When a random alloy of LaV0.5Rh0.5O3 (P21/c) is calculated with r2SCAN+U, the mean atomic volume is 12.3 Å3/atom.

We ran r2SCAN+rVV10 on monoclinic AuSCl5 (P2_1/c) and found that its avg. Bader charge (Au) is 0.76 e, its avg. Bader charge (S) is 0.63 e and its avg. Bader charge (Cl) is -0.28 e.

We ran rev-vdW-DF2 on Ca3InN (Pm-3m) and found that its lowest optical-branch frequency at the BZ center (negative for an imaginary mode) is 109.0 1/cm.

When orthorhombic La6Zn5In intermetallic (Cmmm) is calculated with r²SCAN, the 5s-projected electron count per In site in the occupied bands is 1.2, the barycentre of the filled part of the In 5s band referenced to the Fermi energy is -5.38 eV, the 5p-projected electron count per In site in the occupied bands is 2.2 and the barycentre of the filled part of the In 5p band referenced to the Fermi energy is -1.42 eV.

When monoclinic sodium gallium tungsten oxide NaGaW2O8 (P2/c) is calculated with r²SCAN, the 4s-projected electron count per Ga site in the occupied bands is 0.5, the occupied Ga 4s band centre relative to the VBM is -5.88 eV, the 4p-projected electron count per Ga site in the occupied bands is 0.7, the occupied Ga 4p band centre relative to the VBM is -3.88 eV, the 5d-projected electron count per W site in the occupied bands is 3.0 and the occupied W 5d band centre relative to the VBM is -3.87 eV.

When Be5STe4 (R3m) (+1% biaxial strain in the (10-10) plane) is calculated with PBEsol, the lowest optical-branch frequency at the BZ center (negative for an imaginary mode) is 47.66 1/cm.

When monoclinic lithium radium antimonide Li3RaSb2 (C2/m) is calculated with HSE06, the calculated direct band gap is 0.95 eV, the calculated electronic band gap Eg with SOC included is 0.37 eV and the calculated SOC-corrected minimum direct gap is 0.88 eV.

When orthorhombic Sr2Si5N8 (Pmn2_1) (using the r²SCAN-relaxed structure) is calculated with CAM-B3LYP, the calculated Eg is 7.48 eV. As measured, it has an optical gap of 4.68 eV (at an unstated temperature, by diffuse reflection, on a powder).

We ran r²SCAN on tetragonal ScHfRhZn intermetallic (P4mm) and found that its reflectivity at 450 nm is 47 %, its reflectivity at 550 nm is 51 %, its reflectivity at 633 nm is 54 % and its reflectivity at 650 nm is 54 %.

When CsCaSmCl6 (P-31c) is calculated with r2SCAN+rVV10, the ΔE(VB1–VB2) is 0.00 eV.

When tetragonal Ba2MnZn2As2O2(105) surface (I4/mmm) is calculated with r²SCAN (remark: on (105), N next to Mn, H to Mn and O), the DFT-r2SCAN reaction barrier for NH3 dissociation from the adsorbed molecular precursor is 0.24 eV and the r²SCAN transition state energy for dissociative chemisorption of NH3 is -0.419 eV.

When Mn6N (P-31m) (-0.8% biaxial strain in the (0001) plane) is calculated with PBEsol, the DOS near EF (about ±0.2 eV) is 1.048 states/eV per atom, the strain energy Es is 2.141 meV/atom and the direction-averaged in-plane stress σip (positive for tension) is -4.530 GPa.

When orthorhombic strontium palladium germanide Sr3Pd4Ge4 (Immm) is calculated with r²SCAN, the reflectivity at 450 nm is 44 %, the reflectivity at 550 nm is 55 %, the reflectivity at 633 nm is 55 % and the reflectivity at 650 nm is 55 %.

We ran PET-OMAD-S (machine-learned potential) on monoclinic Ti4Si3Ge (P2/m) (under uniaxial strain of +1.5% in the [100] direction) and found that its strain energy Es is 0.256 meV/atom and its longitudinal stress in uniaxial tension (+) or compression (−) is 0.488 GPa.

When orthorhombic tantalum carbide Ta2C (Pbcn) is calculated with r²SCAN, the E_f is -0.65 eV/atom. Measurements on Ta2C (P-3m1) find a formation enthalpy of -200 kJ/mol (derived from data at 1,740 to 1,900 K, at 298 K, from equilibrium pressures of CO).

We ran r²SCAN on tetragonal ScZr4Co5 intermetallic (P4/mmm) and found that its cell parameter a is 3.200 angstrom, its c-axis lattice parameter is 15.99 angstrom, its density is 7.146 g/cm^3, its nearest-neighbor distance averaged over all atoms is 2.753 angstrom and its separation of the closest pair of atoms is 2.721 angstrom.

We ran PBE0-1/3 on orthorhombic BiSbO3 (Pna2_1) (under uniaxial strain of +3% in the [100] direction) and found that its calculated Eg (direct) is 4.641 eV.

We ran PBEsol on rhombohedral Cd3Zn4S6Se (R3m) and found that its Debye temperature derived from elastic moduli is 272.1 K.

When hexagonal uranium titanium germanide U3TiGe5 (P6_3/mcm) is calculated with r²SCAN, the Fermi-level density of states is 0.88 per eV per atom.

We ran r2SCAN+rVV10 on tetragonal Cs2MgI2Br2 (I4/mmm) and found that its Vzz at the Br nucleus is 11.8 ×10²¹ V/m², its EFG asymmetry parameter η at the Br site is 0.00, its absolute value of eQV_zz/h at the bromine nucleus is 87.7 MHz and its Br NQR frequency ν_NQR (highest line) is 43.9 MHz.

When tetragonal La2Hf2O5S2 (I4/mmm) is calculated with r²SCAN, the absolute value of eQV_zz/h at the hafnium nucleus is 926 MHz, the Hf NQR frequency ν_NQR (highest line) is 198 MHz, the Vzz at the S nucleus is 0.64 ×10²¹ V/m², the EFG asymmetry parameter η at the S site is 0.00, the absolute value of eQV_zz/h at the sulfur nucleus is 1.08 MHz and the S NQR frequency ν_NQR (highest line) is 0.539 MHz.

We ran HSE06 on zirconium-site lanthanum paired with zirconium-site tantalum (La_Zr–Ta_Zr) in m-ZrO2 (remark: the host may rearrange around La_Zr–Ta_Zr(+2); the host may rearrange around La_Zr(+2)) and found that its E_bind (isolated defects minus complex) for Fermi level at the host's own trapped hole's level is -0.02 eV.

We ran r²SCAN on tetragonal Zr5MnRu4 intermetallic (P4/mmm) and found that its absorption cross section per unit volume of a small sphere in water from 400 to 700 nm is 11 μm²/μm³ and its absorption cross section per unit volume of a small sphere in water from 700 to 1350 nm is 4.7 μm²/μm³.

We ran MS-PBEl on monoclinic PtC2O4 (P2_1/c) (remark: doubtful: it includes the strain energy of another functional's geometry) and found that its E_f is -0.71 eV/atom.

We ran r2SCAN and PBEsol+U on trigonal Y6NiSi2S14 (P3) and found that its ε_inf is 7.52, its ionic dielectric constant is 9.71, its optical refractive index is 2.74, its Δn is 0.005, its below-gap reflectance is 0.217 and its αe is 77.4 Å³ per formula unit.

We ran GAM on tetragonal strontium rhenium germanide SrReGe (P4/nmm) and found that its lowest optical-branch frequency at the BZ center (negative for an imaginary mode) is -86.23 1/cm.

We ran r²SCAN on Hf5Ge3 on AlGaAs2(110) and found that its interfacial energy is 0.33 J/m^2.

We ran r²SCAN on orthorhombic calcium ruthenium oxide Ca2Ru2O7 (Ima2) (300 K) and found that its wavenumber below which vibrational modes carry 50% of the heat current is 51 1/cm and its wavenumber below which vibrational modes carry 90% of the heat current is 297 1/cm.

We ran r2SCANh on triclinic cesium lead oxide Cs2PbO2 (P-1) and found that its calculated direct band gap is 2.71 eV, its calculated electronic band gap Eg with SOC included is 2.70 eV, its density is 5.84 g/cm^3 and its decomposition energy (negative if stable) is -16 meV/atom.

We ran N12 on tetragonal YCrCo6 intermetallic (P4/mmm) (remark: doubtful: it includes the strain energy of another functional's geometry) and found that its E_f is 0.07 eV/atom.

When C8H20N14Ni (P-1) is calculated with r2SCAN+rVV10, the magnetization M is 0.05 Bohr magnetons per atom.

We ran r²SCAN on a neutral oxygen monovacancy (V_O) in normal spinel MgAl2O4 (O-rich limit) and found that its formation energy before relaxation is 7.33 eV and its change in total magnetic moment is 0.0 Bohr magnetons.